Computed values

- YTi2N3 in I4/mmm, at 4.5 GPa: revTPSS computed band gap 0.00 eV
- U$_2$CuLiO$_2$Se$_2$ in P$\bar{4}$m2: HSE06 computed band gap 1.38 eV
- ordered Cd$_{0.5}$Zn$_{0.5}$Se$_{0.5}$S$_{0.5}$ in R3m: G0W0 with spin-orbit coupling computed band gap 2.41 eV [measured: Cd0.5Zn0.5Se0.5S0.5 (wurtzite, P63mc): band gap 2.43 eV (film, 300 K, optical transmission)]
- Si$_3$S$_4$ in C2: r2SCAN+rVV10 computed band gap 1.11 eV
- VO2 in C2/m: HSE06 computed band gap 1.90 eV [measured: VO2 (P21/c): band gap 0.7 eV (300 K)]
- SnAg$_2$Ba$_2$, (010)-cut slab, ca. 13 Å thick, in the ordered crystal's own setting, outermost Ag sites occupied by Au: HSE06 computed band gap 0.00 eV
- GaInZnSeS$_2$Te in P1: r2SCAN computed band gap 1.69 eV
- Ni$_3$(SeO$_3$)$_3$·H$_2$O in P$\bar{1}$: HSE06 computed band gap 4.55 eV